Computed values

ZnPb2SnTe4 [P2/m] by SevenNet-l3i5 (machine-learned potential) (remark: without LO-TO splitting) => highest Γ-point phonon frequency 118 cm⁻¹
Y₇Co₆Sn₂₃ [P-3m1, trigonal] by r2SCAN => minimum Co–Sn interatomic distance 2.56 angstrom, smallest tin–tin separation d_min 2.89 angstrom, minimum Y–Sn interatomic distance 3.08 angstrom
Ga4NSbPAs [I-4] by PET-OMat-S (machine-learned potential) => Hill-averaged shear modulus G_H 48.32 GPa, polycrystalline Young's modulus (Hill) 119.2 GPa, highest zone-center phonon frequency of the computed cell 486.3 cm⁻¹, energy relative to the composition-weighted average of Ga₄NP₂As and Ga₄NSb₂As in their I-42m forms 14.60 meV per atom, Poisson's ratio (Voigt–Reuss–Hill average) 0.233, Vickers hardness H_V from an empirical formula 7.296 GPa
CsK2CeF6 [R3] by HSE06 => calculated smallest direct band-gap energy E_g,dir 3.80 eV
beta′-gadolinium molybdate by r²SCAN+U => calculated E_g 4.06 eV
BaAg₂F₈ [I422, tetragonal] by r2SCAN => volume 17.6 A^3/atom
AgTeSe [P1, triclinic] by r²SCAN+rVV10 => formation energy relative to the convex hull 110 meV per atom, cohesive energy 2.75 eV atom⁻¹, mass density 5.82 g cm⁻³, energy of formation including the spin-orbit interaction 0.042 eV atom⁻¹
Ni2Se3 [Cmcm], on the lattice of Pd2Se3 by r²SCAN+rVV10 => average nearest-neighbor distance ⟨d_NN⟩ 2.335 angstrom, mean distance between the nickel site and the 4 closest atoms 2.372 angstrom
Ti3InN [Pm-3m], +2.4% biaxial strain in the (111) plane, other dimensions held by HSEsol => calculated E_g 0.00 eV
Ba₂InPaO₆ [Fm-3m, cubic] by r2SCAN => formation energy -3.14 eV atom⁻¹
Ni₂Sc₂O₇ [Fd-3m, cubic], free carriers (electrons) by r²SCAN+U+SOC (remark: The undoped crystal's own electrons and holes change the coefficient by 10 μV/K or more up to 10¹⁹ per cm³ at 900 K, and the second set's often at heavier doping and lower temperature too. Those values hang on the gap, and on giving electrons and holes the same relaxation time. HSE06 gives these bands a gap of 1.99 eV) => thermoelectric power (TEP) at 900 K with doping of 1e+18 per cubic centimetre -402 μV K⁻¹, thermoelectric power (TEP) at 900 K with doping of 1e+19 per cubic centimetre -493 μV K⁻¹, thermoelectric power (TEP) at 900 K with doping of 1e+20 per cubic centimetre -308 μV K⁻¹, thermoelectric power (TEP) at 900 K with doping of 1e+21 per cubic centimetre -135 μV K⁻¹
Cd₃Hg₅S₄Se₄ [P3m1, trigonal] by Stillinger-Weber (force field) => C44 23.18 GPa, Poisson's ratio (Voigt–Reuss–Hill average) 0.307, speed of sound (longitudinal, polycrystalline) 3.655 km/s, speed of sound (shear waves, polycrystal) 1.928 km/s, elastic Debye temperature θ_D 215.4 K
AgSb3 [R-3m] by HSE06 => calculated E_g 0.00 eV
AgCd₂AlO₄(001) [I-42m, tetragonal], top layer a half-occupied layer of Cd, then 2 O by r2SCAN => isotropic part of the surface stress tensor (positive for tension) -0.6 N/m
NaAuGa₃ [I4mm, tetragonal] by r2SCAN => absorptive part of the interband relative permittivity at 3 eV 12, absorptive part of the interband relative permittivity at 5 eV 5.1
Y₃Sc₃NiTe₂ [P-62m, hexagonal] by r2SCAN => J_s 0.066 T, spin polarization of the density of states at the Fermi level -13 %
Ba₄Sb₂F [I4/mmm, tetragonal] by r²SCAN+rVV10 => formation energy -1.79 eV atom⁻¹
Au₅In [R32, rhombohedral] by r2SCAN => C11 168 GPa, C12 136 GPa, C13 117 GPa, C33 166 GPa, C44 17.1 GPa, C14 0.4 GPa
LaIrAl₆ [P4/mmm, tetragonal] by r2SCAN => B_0 97 GPa
Y₂SnSe [R-3m, rhombohedral] by HSE06 => calculated E_g 0.00 eV
Co4Pd [R-3m], (10-11) surface, 4.4 Å film by optB88-vdW => calculated E_g 0.00 eV
Ag₃SbS₄ [Pmn2₁, orthorhombic] by r2SCAN => average second-order on-site IFC of Ag atoms 42 N/m, average second-order on-site IFC of Sb atoms 255 N/m, average second-order on-site IFC of S atoms 115 N/m
Sr₂Ca₂SbBiO [I4mm, tetragonal], +1% uniaxial strain along [001] by DD-r²SCANH => calculated E_g 1.78 eV
C₁₂H₁₀Cl₂Cu₂N₂ [P2₁/c, monoclinic] by r²SCAN+rVV10 shifted to the HSE06 gap => RI at 589 nm (vibration direction 23° from a) 1.76, refractive index n for 589 nm light polarised at 27° to the c axis 2.05, real part of the refractive index for E ∥ b at 589 nm 3.53
Cs₈HfMo₆O₂₄ [C2/m, monoclinic] by r2SCAN => electron effective mass at 16° from the normal to the bc plane 4.0 mₑ, electron effective mass along a direction 16° from [001] 23 mₑ, conduction-band effective mass along b 35 mₑ
Ca₃In₄Al₂ [C2/m, monoclinic] by r2SCAN => D(E_F) 0.42 per eV per atom
half-Heusler lithium zinc phosphide by rSCAN => volume 15.5 A^3/atom [lab value: volume = 16.08 Å³/atom (diffraction)]
Tm₂Mo₂C₃ [C2/m, monoclinic] by r2SCAN => Bader partial charge averaged over Tm sites 1.67 e, Bader partial charge averaged over Mo sites 0.90 e, Bader partial charge averaged over C sites -1.72 e
BaRhP [Cmce, orthorhombic] by r2SCAN => lightness in the CIE L*a*b* color space 68, CIELAB a* (+ red, − green) 4, CIELAB b* (+ yellow, − blue) 3, CIELAB chroma C* 5
AgCdAlTe3 [Cm] by r²SCAN+SOC (remark: The undoped crystal's own electrons and holes change the coefficient by 10 μV/K or more up to 10¹⁸ per cm³ at 900 K, and the second set's often at heavier doping and lower temperature too. Those values hang on the gap, and on giving electrons and holes the same relaxation time. r2SCAN usually makes a gap too narrow. HSE06 gives these bands a gap of 1.22 eV) => S (undoped, τ ∝ 1/DOS, 600 K) -723 μV K⁻¹, S (undoped, τ ∝ 1/DOS, 900 K) -477 μV K⁻¹
SrAg8In4 [I4/mmm] by r2SCAN => Ag 4d orbital occupancy per atom 9.8, band center ε_4d − E_F of occupied Ag states -5.00 eV, In 5s orbital occupancy per atom 1.2, band center ε_5s − E_F of occupied In states -6.25 eV, In 5p orbital occupancy per atom 2.7, band center ε_5p − E_F of occupied In states -3.11 eV
film of trigonal Cs₂PtC₂(11-20) on hexagonal BeO(0001)A by r²SCAN+rVV10 => work of separation per unit area 0.778 J/m², d_min (film–substrate) 2.44 angstrom, interface dipole potential -0.555 eV